fluorite-type gold dialuminide was studied in DFT (PBEsol), where its average volume per atom equals 18.0 Å³ per atom. Experimentally, it has a volume of 18.00 Å³/atom (diffraction).

Within DFT-LDA, As_N in Zr6NO in R-3, rhombohedral (1 in 4) (remark: doubtful: it includes the strain energy of another functional's geometry) is found to have an energy of substitution of 3.78 eV.